Nb3Fe8Al (space group P3m1) was studied in r²SCAN+SOC, where its MAE per unit volume equals -0.16 MJ/m³, its magnetocrystalline anisotropy (MCA) equals -0.020 meV per magnetic atom and its spin part of the magnetisation equals 1.17 T. KMnHTe (space group Cmcm) was studied in r²SCAN+rVV10, where its volumetric mass density equals 3.64 g cm⁻³, its energy relative to competing phases equals 148 meV per atom and its energy of cohesion equals 2.85 eV/atom. TaPt2Ni (space group #139) was studied in SOGGA11, where its density of states within about 0.2 eV of the Fermi energy equals 0.443 states/eV per atom, its average Fermi velocity equals 4.465 10⁵ m/s, its ħω_p (directional average) equals 4.289 eV, its ab-plane unscreened plasma frequency equals 4.028 eV, its intraband plasma frequency ωp (E ∥ c) equals 4.770 eV and its product of resistivity and electron mean free path, averaged over directions equals 13.74 10⁻¹⁶ Ω m². PtInTe (space group #29) was studied in DFT (r2SCAN), where its E_form equals -0.44 eV/atom. ZnCoO3 (space group #2) was studied in r²SCAN+U, where its average Bader volume of Zn equals 8.7 Å3, its average Bader volume of Co equals 6.7 Å3 and its average Bader volume of O equals 10.6 Å3. Within DFT (r2SCAN), Y2Mg3Ga2 (space group C2/m) is found to have an electric field gradient Vzz at Y of -3.87 ×10²¹ V/m², an Y quadrupolar asymmetry parameter ηQ of 0.72, an electric field gradient Vzz at Ga of 5.00 ×10²¹ V/m², a Ga quadrupolar asymmetry parameter ηQ of 0.03, a size of the Ga NMR quadrupolar coupling CQ of 20.7 MHz and a Ga NQR frequency ν_NQR (highest line) of 10.3 MHz. Rb2NaTiF6 (space group #71) was studied in r²SCAN+U, where its E_above_hull equals 0.0 meV per atom and its volumetric mass density equals 3.84 g cm⁻³. CaLaSi2 (space group #26) was studied in MACE-MPA-0 (machine-learned potential), where its minimum optical phonon frequency ω_min at the Γ point (imaginary modes negative) equals 84.38 1/cm. Within r²SCAN+U+rVV10 shifted to the HSE06 gap, Ni5CoBr12 (space group C2/m) is found to have a long-wavelength limit of the optical refractive index n∞ of 2.07, an electronic part of the relative permittivity (εel) of 4.30, an optical constant n at 589 nm of 2.15, a long-wavelength birefringence of 0.073, a birefringence at a wavelength of 589 nm of 0.084 and a νd of 19. LuHfSbO6 (space group #149) was studied in SevenNet-0+D3(BJ) (machine-learned potential), where its E_form equals -2.86 eV/atom. Pd2Cu13 (space group #2) was studied in DFT (r2SCAN), where its avg. Bader charge (Pd) equals -0.38 e and its avg. Bader charge (Cu) equals 0.06 e. Within r²SCAN+rVV10, La6GeS4 (space group Cmcm) is found to have a net magnetic moment μ of 0.09 μ_B/atom. Within r²SCAN+rVV10, C26H22N4O6 (space group #2) is found to have an E_above_hull of 231 meV per atom, an energy of cohesion of 5.16 eV/atom and a volumetric mass density of 1.54 g cm⁻³. Ti3Cu5 (space group #69) was studied in DFT (r2SCAN), where its product of resistivity and electron mean free path along the least favourable axis equals 18.2 ×10⁻¹⁶ Ω m² and its spin polarization of the current equals -26 %. Mg4ZnCdSe6 (space group #1) was studied in DFT (PBEsol), where its average volume per atom equals 25.8 Å^3/atom. C11H14O8 (space group #4) was studied in r²SCAN+rVV10 shifted to the HSE06 gap, where its photon energy at which the direct absorption coefficient reaches 1 μm⁻¹ equals 5.93 eV, its computed onset energy in excess of the band gap Eg equals 0.09 eV, its photon energy at which the direct absorption coefficient reaches 10 μm⁻¹ equals 6.78 eV, its direct-transition absorption coefficient α(589 nm) equals 0.00 per μm and its theoretical maximum power conversion efficiency of a 0.5 μm thick solar cell from direct absorption equals 0.0 %. Mn2FeRh9 (space group #123) was studied in DFT (r2SCAN), where its DOS at the Fermi level equals 0.91 per eV per atom. lautite (CuAsS) was studied in AM05, where its computed energy band gap equals 0.00 eV. V3Mo(PO4)6 (space group #1) was studied in r²SCAN+U and HSE06 (remark: signs depend on the cell's orientation), where its piezoelectric modulus e21 equals 0.09 C/m², its piezoelectric modulus e22 equals 0.04 C/m², its piezoelectric modulus e23 equals 0.03 C/m², its piezoelectric modulus e24 equals -0.07 C/m², its piezoelectric modulus e25 equals -0.09 C/m² and its piezoelectric modulus e26 equals -0.08 C/m². Mg2RhPd (space group #225) was studied in DFT (r2SCAN), where its second-order elastic constant C11 equals 184 GPa, its second-order elastic constant C12 equals 85.4 GPa and its second-order elastic constant C44 equals 72.6 GPa. Within r²SCAN+rVV10, C10H14CoN8O2 (space group #12) is found to have a per-atom electron population of the occupied Co(3d) states of 7.2, a mean energy of the filled cobalt 3d states measured from the valence band edge of -1.96 eV, a per-atom electron population of the occupied C(2p) states of 2.4, a mean energy of the filled carbon 2p states measured from the valence band edge of -6.14 eV, a per-atom electron population of the occupied O(2p) states of 4.7 and a mean energy of the filled oxygen 2p states measured from the valence band edge of -4.75 eV. YbRh2Si2 (space group #139) was studied in DFT (r2SCAN), where its rigidity modulus equals 89.8 GPa, its Young's modulus equals 224 GPa, its Poisson ratio (ν) equals 0.25, its volumetric mass density equals 8.90 g cm⁻³, its bulk modulus (K) equals 147 GPa and its universal anisotropy factor AU equals 0.21. In the lab, YbRh2Si2 (I4/mmm) shows a bulk modulus of 189 GPa (300 K). Y2Au3In (space group Fmmm) was studied in DFT (r2SCAN), where its volume-specific absorption cross-section σ_abs/V of a small sphere in H₂O (400–700 nm) equals 24 μm²/μm³ and its volume-specific absorption cross-section σ_abs/V of a small sphere in H₂O (700–1350 nm) equals 6.8 μm²/μm³. Within DFT (r2SCAN), Ba3Zn2Ga3 (space group #12) is found to have an imaginary part of the dielectric constant due to interband transitions at 0.5 eV of 69, an imaginary part of the dielectric constant due to interband transitions at 0.75 eV of 39, an imaginary part of the dielectric constant due to interband transitions at 1 eV of 27, an imaginary part of the dielectric constant due to interband transitions at 1.25 eV of 25, an imaginary part of the dielectric constant due to interband transitions at 1.5 eV of 21 and an imaginary part of the dielectric constant due to interband transitions at 2 eV of 12. Within hybrid DFT (HSE06), the Mg6MnS8 (100) surface (space group #225) (S-terminated, with Mg4S2 beneath, from the bulk band edges) is found to have a surface electron affinity (EA) of 4.66 eV. Within DFT (PBEsol), Al7P6As (space group R3m) is found to have a minimum optical phonon frequency ω_min at the Γ point (imaginary modes negative) of 49.95 1/cm, an average ε∞ of 8.463, an isotropic average of the lattice thermal conductivity tensor at 300 K of 43.65 W/m·K, a phonon thermal conductivity perpendicular to the c-axis at 300 K of 51.49 W/m·K, a lattice thermal conductivity parallel to c (300 K) of 27.96 W/m·K and a direction-averaged lattice contribution to the thermal conductivity at 300 K with every element isotopically pure of 43.65 W/m·K. Sc2TeSe3 (space group P1) was studied in DFT (r2SCAN) (remark: doubtful: the gap is so narrow that the bands may be inverted), where its hole effective mass (harmonic mean over directions) equals 0.393 m0. Within DFT (r2SCAN), Sr3WN3 (space group #176) is found to have a L* value of 56, a colour parameter a* of -3, a b* value of -3 and a CIE 1976 a,b chroma of 4. Tl3AsSe4 (space group #62) was studied in r²SCAN, on the structure from HSEsol, of the electrons alone, at long wavelengths, where its r2SCAN refractive index equals 2.989 and its r2SCAN birefringence equals 0.153. Within DFT (PBEsol), HfMoZrCN2 (space group #63) (at 8 gigapascals) is found to have a density of states within about 0.4 eV of the Fermi energy of 0.511 states/eV per atom. Within r²SCAN+rVV10, RbSrInTe3 (space group #63) is found to have a computed Eg^dir (with SOC) of 0.98 eV. Sr2WO5 (space group #62) was studied in DFT (r2SCAN), where its per-atom electron population of the occupied W(5d) states equals 3.1, its mean energy of the filled tungsten 5d states measured from the valence band edge equals -4.13 eV, its per-atom electron population of the occupied O(2p) states equals 5.0 and its mean energy of the filled oxygen 2p states measured from the valence band edge equals -2.09 eV.